{"formula": "TiMnF₆", "sg": "No. 148", "xc": "PBEsol", "wavenumber of the lowest-lying optical phonon at the Brillouin zone centre (negative if imaginary) [cm-1]": 57.70}
{"formula": "InPtY", "sg": "No. 189", "case": "(303̄2) surface", "xc": "r2SCAN", "workfunction [eV]": 3.71}
{"formula": "FeCuAg₂O₄", "sg": "No. 10", "xc": "r2SCAN+U", "bulk elastic modulus [GPa]": 149}
{"formula": "rock-salt YS", "sg": "No. 225", "experiment": "volume 20.65 Å³/atom (diffraction)", "xc": "HSE06", "volume [Å^3/atom]": 20.9}
{"formula": "Ga₂Ru₃Hf", "sg": "No. 164", "xc": "r2SCAN", "⟨ε2^inter⟩ (800–2500 nm)": 22}
{"formula": "Cs₃B₆H₁₂S₄Br", "sg": "No. 186", "xc": "r2SCAN", "remark": "signs depend on the cell's orientation", "ionic contribution to the Pockels coefficient r33 [pm/V]": 0.68, "ionic contribution to the Pockels coefficient r13 [pm/V]": -0.26, "ionic contribution to the Pockels coefficient r51 [pm/V]": -0.11}
{"formula": "AlCuSrSe₃", "sg": "No. 11", "xc": "r2SCAN", "shortest Cu–Se bond length [Å]": 2.45, "shortest Al–Se bond length [Å]": 2.51, "shortest Sr–Se bond length [Å]": 3.14}
{"formula": "PoSe2", "sg": "P-3m1", "xc": "HSE06+D3", "volume [Å^3/atom]": 27.2}